First-principles data

cesium technetium fluoride (Cs3TcF7) [P4/mbm]; r2SCAN; net magnetic moment μ 0.3 μB per atom
bismuth magnesium oxide (BiMgO3) [Pnma]; HSE06+SOC; undoped electrical conductivity over relaxation time at 300 K 40 ×10¹⁸ per Ω m s; undoped electrical conductivity over relaxation time at 600 K 56 ×10¹⁸ per Ω m s; undoped electrical conductivity over relaxation time at 900 K 66 ×10¹⁸ per Ω m s
Ta2V3Co intermetallic [R-3m]; BEEF-vdW; electronic DOS in a window of about ±0.2 eV centered on the Fermi energy 1.242 states/eV per atom
BeSiB2P4 [I-4], temperature: 300; r2SCAN; LTC in the direction of easiest heat flow at 300 K from the phonon Boltzmann equation at the r2SCAN level 171.34 W m-1 K-1; lattice contribution to the thermal conductivity at 300 K (directional average, single isotope per element, r2SCAN + BTE) 172.53 W m-1 K-1; 4-phonon to total scattering rate ratio for heat-carrying modes (phonon BTE, r2SCAN, 300 K) 3.0 %; Λ50 at 300 K (phonon BTE, r2SCAN) 489.6 nm; a-axis lattice thermal conductivity at 300 K (r2SCAN, phonon BTE) 171.34 W m-1 K-1; lattice thermal conductivity along the b axis at 300 K (BTE, r2SCAN) 171.34 W m-1 K-1
magnesium oxide, Al–Ga complex (Al_{Mg}–Ga_{Mg}); HSE06; Eb for Al_{Mg}⁺ + Ga_{Mg}⁺ ⇌ (Al_{Mg}-Ga_{Mg})²⁺ (energy cost of separating the pair) -0.41 eV; Eb for Al_{Mg}⁺ + Ga_{Mg}⁻ ⇌ (Al_{Mg}-Ga_{Mg})⁰ (energy cost of separating the pair) 0.37 eV
C10H8AgCuN5O8 [P-1]; HSE06; max. abs. magnetic moment per Cu atom (within atomic spheres) 0.76 Bohr magnetons
barium copper osmium oxide (Ba2CuOsO6) [I4/mmm]; r2SCAN; one-dimensional rms displacement of Ba atoms at 0 K 0.037 angstrom; one-dimensional rms displacement of Cu atoms at 0 K 0.043 angstrom; one-dimensional rms displacement of Os atoms at 0 K 0.027 angstrom; one-dimensional rms displacement of O atoms at 0 K 0.062 angstrom
lanthanum ferrite perovskite [Pnma]; PBE+D3; enthalpy of formation -2.5 eV per atom; vs measured: formation enthalpy = -1351 kJ/mol (compiled experimental thermochemistry)
Mg5S4Se [R3m]; PBEsol; conduction-band effective mass 0.24 m₀
potassium lead thorium telluride (K2PbTh2Te6) [C2/m]; r2SCAN+rVV10 shifted to the HSE06 gap; refractive index at 589 nm normal to the ab plane 2.64; b-axis refractive index at 589 nm 3.10; refractive index for 589 nm light polarised parallel to the a-axis 3.10
neptunium iron germanide (NpFe2Ge2) [C2/m]; r2SCAN; net magnetic moment μ 0.0 μB per atom
YGaSn2 intermetallic [I4/mmm]; r2SCAN; enthalpy of formation -0.4 eV per atom
manganese nickel phosphide (MnNiP6) [C2/m]; r2SCAN; mean Bader atomic volume of manganese 10.0 Å³; mean Bader atomic volume of nickel 10.8 Å³; mean Bader atomic volume of phosphorus 16.4 Å³
Y2SnTe [P4/mmm]; r2SCAN+rVV10; real part of the relative permittivity at 633 nm 5.1; imaginary permittivity ε″ at 633 nm 9.9
C2H3O7PU [P21/c]; r2SCAN+rVV10; m*e (∥ layers) 5.0 m₀; DOS effective mass md* of the conduction band 9.0 m₀; conduction-band effective DOS at 300 K 6.8e+20 cm^-3; CB1–CB2 separation 0.00 eV; effective mass of holes 44 m₀; in-plane mh* 35 m₀
Pbcn Mo2C(010) on I4/mmm Ba4Sb2O(101); r2SCAN+rVV10; shortest nearest-neighbour distance across the interface 2.36 angstrom; interface dipole Δ 2.63 eV
TiPdCu4 [F-43m]; r2SCAN; optical reflectivity R at 450 nm 53 %; optical reflectivity R at 550 nm 58 %; optical reflectivity R at 633 nm 51 %; optical reflectivity R at 650 nm 51 %
Ni4AlPSe4 [P-3m1]; r2SCAN+rVV10; volumetric mass density 5.81 g/cm^3; formation energy with respect to competing phases 29 meV per atom; energy of cohesion 4.32 eV per atom
Zn2Hg2S3Te [P3m1], (11-20) face, film 10.1 angstroms in thickness; HSE06; surface EA 4.0 eV
In4Sb3As [P-43m]; r2SCAN+rVV10; enthalpy of formation -0.2 eV per atom
TlLi2PO4 [I-42m]; PBEsol; wavenumber of the lowest-lying optical phonon at the Brillouin zone centre (negative if imaginary) 67.45 cm-1; ε∞ (isotropic average) 3.747; long-wavelength refractive index n∞ averaged over polarisation directions 1.936; birefringence Δn (ne − no) -0.018
ScTmO2Te [P21/m]; r2SCAN shifted to the HSE06 gap (remark: 4f levels left out); calculated absorption onset relative to the band gap 1.10 eV; E_onset (direct absorption, α = 10/μm) 3.86 eV; direct optical absorption coefficient α at λ = 589 nm 0.00 per μm; ideal solar cell efficiency for a 0.5 μm thick absorber with direct absorption only 1.9 %
Ag3TaTe4 [P-43m]; r2SCAN+SOC; undoped thermopower S at 900 K with relaxation time inversely proportional to the DOS 661 μV K⁻¹
NaAg5Cl8 [I-4]; HSE06; calculated E_gap 0.0 eV